W2TiSiC4 in P3m1; OFR2; cell volume per atom: 12.2 Å^3/atom
C14H8Br2 in P21; r2SCAN+rVV10; cell volume per atom: 11.2 Å^3/atom [measured: volume 11.65 Å³/atom (223 K, diffraction)]
RbSnF3 in Pmmn; r2SCAN+rVV10; cell volume per atom: 20.7 Å^3/atom [measured: RbSnF3 (P21/c): volume 20.64 Å³/atom (296 K, diffraction)]
NiCu3Ag2 in P-3m1, uniaxially strained by +1% along [0001]; HSE; cell volume per atom: 13.9 Å^3/atom
AcSnH in Cmcm; r²SCAN; cell volume per atom: 23.5 Å^3/atom
Si3(BO3)4 in F-43c; r2SCAN+rVV10; cell volume per atom: 14.9 Å^3/atom
MoPdSe4 in P21/c; r²SCAN; cell volume per atom: 19.6 Å^3/atom
HfZrCN in I41md; mBEEF; cell volume per atom: 12.1 Å^3/atom
BeSb2 in P41212; r²SCAN; cell volume per atom: 26.7 Å^3/atom
CaHfV2O8 in I-4m2; PET-OMAD-S (machine-learned potential); cell volume per atom: 12.3 Å^3/atom
ordered Na0.5Li0.5TaO3 in R3, R3 ordering, 100% unlike pairs; GGA-PBEsol; cell volume per atom: 11.3 Å^3/atom
Ba2Pt3 in P-3m1; HISS; cell volume per atom: 34.2 Å^3/atom